- CsErS2 (R-3m, no. 166): r²SCAN+rVV10 density 5.42 g/cm³, energy above competing phases -85 meV/atom
- RbYS2 (R-3m), +0.8% biaxial strain in the (0001) plane: PBEsol volume 26.7 Å³/atom; vs observed: unstrained RbYS2 (R-3m): volume 26.95 Å³/atom (302 K, diffraction)
- Cs2LiInF6 (P6_3mc, no. 186): r2SCAN computed band gap 6.35 eV
- Ta5Ni6Sn6 (Cm): r2SCAN density 10.50 g/cm³, cohesive energy 5.36 eV/atom, states at Fermi level 0.292 per eV per atom
- PbPoO3 (P41): HSE06 computed band gap 3.03 eV
- Ba3SrO4 (I4/mmm, no. 139): r2SCAN density 5.77 g/cm³, energy above competing phases 24 meV/atom, cohesive energy 5.20 eV/atom
- RbNbS2 (P6_3/mmc, no. 194): r2SCAN cooling rate of a hot electron by polar phonons 0.390 eV/ps, time between a hot electron's emissions of polar phonons 29.7 fs, mass of a hot electron 0.600 mₑ, cooling rate of a hot hole by polar phonons 0.185 eV/ps, time between a hot hole's emissions of polar phonons 53.3 fs, mass of a hot hole 0.538 mₑ
- MnPt2Zn (I4/mmm, no. 139): PBE density 14.46 g/cm³, energy above competing phases 6 meV/atom, cohesive energy 4.53 eV/atom, states at Fermi level 0.20 per eV per atom
- MgMnCl4 (P2/m, no. 10), double counting: following, kelvin: 600: PBEsol+DMFT at 600 K, paramagnetic gap of the paramagnet by DMFT 4.9 eV, paramagnet's largest lasting local moment along one axis by DMFT 4.9 μB, largest instantaneous local moment along one axis by DMFT 4.88 μB
- MgRh2Al (Fm-3m, no. 225): MACE-MPA-0 (machine-learned potential) lowest optical phonon at the zone centre (negative if imaginary) 181.3 cm⁻¹
- AlB2-type HfB2: PBEsol lattice constant a 3.126 Å, lattice constant c 3.451 Å, density 11.38 g/cm³, mean distance to the nearest neighbour 2.035 Å, mean distance from Hf to its 12 nearest neighbours 2.497 Å; vs observed: a = 3.141, c = 3.47 Å (ZrB2 type, hexagonal, X-ray diffraction), density 11.2 g/cm³ (AlB2 type, X-ray density)
- HfPtSi (F-43m, no. 216): RPBE lowest optical phonon at the zone centre (negative if imaginary) 173.9 cm⁻¹
- CuMg2Ni3O6 (Cm, no. 8): r2SCAN (remark: the magnetic order is undecided) largest atomic moment 1.57 μB, magnetisation 0.11 T, size of the spin polarisation at Fermi level 100 %, lead of parallel spins over the best other order -73 meV per magnetic atom
- TlLuSe2 (R-3m, no. 166): r²SCAN+rVV10 volume 27.6 Å³/atom
- Cs2AgLaF6 (Fm-3m, no. 225): r2SCAN net magnetic moment 0.00 μB/atom
- K2GaF5 (I4mm, no. 107): r²SCAN+rVV10 formation energy -2.99 eV/atom